Dy3CoAlS7 (P63), (10-10) surface, ending in half a plane of Co over S, S, S, Dy, Dy, S, AlS, Dy, S, S, S, S, Dy, AlS, S, Dy, Dy, S, S, S and 2 Co, from the bulk band edges; r²SCAN (remark: 4f levels left out); surface ionization potential 5.83 eV
Ag₃SnSr₂Zn₄ (P4̄m2); r²SCAN; Im ε_inter at ħω = 3 eV 6.4; Im ε_inter at ħω = 5 eV 4.0
AuBaZn₂ (R3̄m); HSE06; formation energy per atom -0.39 eV/atom
RuSi (C2/m); r²SCAN; rms atomic displacement of ruthenium per Cartesian direction at 0 K 0.032 angstrom; rms atomic displacement of silicon per Cartesian direction at 0 K 0.047 angstrom
Cd₂MgSe₄Zn (I4̄), K atom occupying a Cd lattice site; r²SCAN+rVV10, against HSE06's band edges; E_A − E_V 0.78 eV; energy separation between the deepest defect level and the nearest band edge 0.78 eV
Cu₂S₃Se (Pm); r²SCAN; 450 nm reflectance 24 %; 550 nm reflectance 14 %; 633 nm reflectance 27 %; 650 nm reflectance 33 %
A15 SnV₃ (Pm3̄n), (001)-plane biaxial strain: +1%, cell clamped out of plane; HSE06; lowest zone-centre optic mode frequency (negative when imaginary) 85.84 cm^-1
Fe₃Ho₂Si₅ (P4/mnc); r²SCAN; volume per atom 14.4 Å³/atom
CuAu-type IrNb(100), outermost layer a half layer of Ir, subsurface Nb; r²SCAN; outward relaxation of surface Ir atoms relative to the slab center -0.23 angstrom
CoRh₂Zn (P4/mmm); MACE-MPA-0 (machine-learned potential); B_0 187 GPa
Ga₃SSe₂ (P3m1), at 4 gigapascals; HSE06+D3; computed minimum direct energy gap 1.987 eV
stannic sulfide (R3̄m); r²SCAN and r²SCAN+rVV10; optical dielectric constant 5.57; lattice contribution to the static dielectric constant 5.51; index of refraction 2.36; linear birefringence 0.702; normal-incidence reflectance below the band gap 0.164; electronic contribution to the polarizability 11.1 Å³ per formula unit; vs measured: SnS2 (CdI2 type, P-3m1): size of the birefringence = 0.69 (single crystal, at 690 nm); SnS2 (P-3m1): electronic permittivity = 5.7 (along c), refractive index = 2.16 (along c)
LaNa₃Sc₂Se₆ (C2/m); r²SCAN+rVV10; shortest Sc–Se bond length 2.74 angstrom; shortest Na–Se bond length 2.87 angstrom; shortest La–Se bond length 2.96 angstrom
Ti₂Al₀.₇₅Ga₀.₂₅C (P6₃/mmc), chemically disordered alloy; r²SCAN; formation energy per atom -0.80 eV/atom
rock salt strontium monosulfide, missing Sr atom, in the growth environment that most promotes this defect; r²SCAN+rVV10 with HSE06 band edges; formation energy for E_F in the middle of the band gap 1.52 eV
nickel (001) coating on titanium dioxide (110) (brookite structure); r²SCAN+rVV10 with HSE06 band edges; Schottky barrier height for electrons 0.45 eV; vs measured: Ni on TiO2 (rutile): Schottky barrier for electrons = 1.1 eV (film, 298 K, effective barrier, thermally grown oxide on Ti, current-voltage)